Computed values

| compound | space group | case | theory | atomic volume [Å³ per atom] | experiment |
|---|---|---|---|---|---|
| Al2S2ClBr | Cm, no. 8 | +2.4% biaxial strain in the (010) plane | rVV10 | 26 | - |
| zincblende zinc monosulfide | - | +1% biaxial strain in the (110) plane | PET-MAD-S 1.6 (machine-learned potential) | 20 | unstrained ZnS (F-43m): volume = 20.51 Å³/atom (diffraction) |
| brezinaite (Cr3S4) | - | - | r2SCAN | 17 | volume = 15.71 Å³/atom (diffraction) |
| ScTaC | Pmmn, no. 59 | - | r2SCAN | 15 | - |
| Ta4HfW5 | P4/mmm, no. 123 | - | HSE06 | 17 | - |
| MgZn2O3 | I-4m2, no. 119 | at 4 GPa | PET-OMat-S (machine-learned potential) | 12 | - |
| HfSiC2 | Pmn2_1, no. 31 | - | PET-MAD-S 1.6 (machine-learned potential) | 11 | - |
| HfVCo2B6 | C2/m, no. 12 | - | PBEsol | 8 | - |